First-principles data

[r2SCAN+D3] rhombohedral KBO2 (R-3c): lattice constant a = 12.723 Å, lattice constant c = 7.108 Å [experiment: a = 12.77, c = 7.35 Å]
[DFT-r2SCAN] cubic NbV4In (F-43m): lattice constant a = 7.172 Å
[DFT-HSE06] monoclinic Mg2CdHgZn2Te6 (P2), +2.4% biaxial strain in the (001) plane: lattice constant a = 4.658 Å, lattice constant b = 10.43 Å, lattice constant c = 7.370 Å, density = 5.833 g/cm³, mean distance to the nearest neighbour = 2.783 Å, shortest distance from Mg to its first shell of neighbours = 2.827 Å
[DFT-r2SCAN] NaAlSnSe4 (I-4): lattice constant a = 6.569 Å, lattice constant c = 9.615 Å, density = 3.879 g/cm³, mean distance to the nearest neighbour = 2.490 Å, mean distance from Se to its 2 nearest neighbours = 2.469 Å
[DFT-r2SCAN] TaRh2Al (I4/mmm): lattice constant a = 4.056 Å, lattice constant c = 7.177 Å, density = 11.64 g/cm³, mean distance to the nearest neighbour = 2.708 Å, shortest distance between two atoms = 2.708 Å
[rVV10] tetragonal C3H9In (P42/n), at 3 GPa: lattice constant a = 12.22 Å, lattice constant c = 5.850 Å, density = 2.430 g/cm³, mean distance to the nearest neighbour = 1.177 Å, shortest distance from H to its first shell of neighbours = 1.090 Å, longest distance from H to its first shell of neighbours = 1.097 Å [experiment: C3H9In (P42/n) at ambient pressure: a = 13.045, c = 6.278 Å (100 K, diffraction)]
[DFT-r2SCAN] bowieite (Rh2S3): lattice constant a = 8.514 Å, lattice constant c = 6.164 Å [experiment: a = 8.462, b = 5.985, c = 6.138 Å (diffraction, on the paper's own axes)]
[LAK] monoclinic Bi3O4Cl (C2/c): lattice constant a = 19.825 Å, lattice constant b = 5.749 Å, lattice constant c = 5.803 Å, cell angle β = 105.44 degrees
[r2SCAN+D3(BJ)] rhombohedral ScBiSb2Te6 (R3m), substitutional Zn on the Bi site (Zn(Bi)), 1 in 4: lattice constant a = 4.235 Å, lattice constant c = 61.95 Å, mean distance from the doped site to its 6 nearest neighbours = 3.311 Å, change in volume per atom = -1.623 %
[DFT-r2SCAN] cubic IrPtGe (F-43m): lattice constant a = 5.767 Å
[DFT-r2SCAN] Ga5AlP6 (P-4m2): lattice constant a = 3.861 Å, lattice constant c = 16.35 Å
[DFT-r2SCAN] cubic PdIn2 (Fm-3m): lattice constant a = 6.395 Å, density = 8.535 g/cm³, mean distance to the nearest neighbour = 2.769 Å, mean distance from Pd to its 8 nearest neighbours = 2.769 Å